{"compound": "PbFeGaO4", "space_group": "C2", "method": "r2SCAN+U", "volume [Å³ per atom]": 15.4}
{"compound": "Hg2MoO4", "space_group": "P2/c", "method": "r2SCAN+D4", "volume [Å³ per atom]": 19.0}
{"compound": "Cs2GeI4Br2", "space_group": "Imm2", "method": "DFT-r2SCAN", "volume [Å³ per atom]": 41.5}
{"compound": "Au2BaF8", "space_group": "P-1", "method": "DFT-r2SCAN", "volume [Å³ per atom]": 17.8, "experimental value": "Au2BaF8 (I-4): volume 16.55 Å³/atom (diffraction)"}
{"compound": "LiGaH4", "space_group": "Cmcm", "method": "DFT-r2SCAN", "volume [Å³ per atom]": 11.2}
{"compound": "CaSb2Zn2", "space_group": "P-3m1", "method": "PET-MAD-S 1.6 (machine-learned potential)", "volume [Å³ per atom]": 25.4, "experimental value": "volume 25.50 Å³/atom (diffraction)"}
{"compound": "omega-phase zirconium", "method": "DFT-r2SCAN", "volume [Å³ per atom]": 23.1, "experimental value": "Zr (Im-3m): volume 23.72 Å³/atom (diffraction)"}
{"compound": "MgPb2Se2Te", "space_group": "Imm2", "system": "+0.75% (010) biaxial strain", "method": "DFT-PBEsol", "volume [Å³ per atom]": 28.1}
{"compound": "Cu3O4Pd", "space_group": "C2/c", "method": "DFT-r2SCAN", "volume [Å³ per atom]": 11.2}
{"compound": "PHF2", "space_group": "P21/m", "method": "r2SCAN+rVV10", "volume [Å³ per atom]": 14.5}
{"compound": "Ca2Pd2Cd", "space_group": "Immm", "method": "DFT-r2SCAN", "volume [Å³ per atom]": 22.6}
{"compound": "zinc-blende BeS", "space_group": "F-43m", "system": "-0.5% uniaxial strain along [110]", "method": "PET-OMAD-S (machine-learned potential)", "volume [Å³ per atom]": 14.1}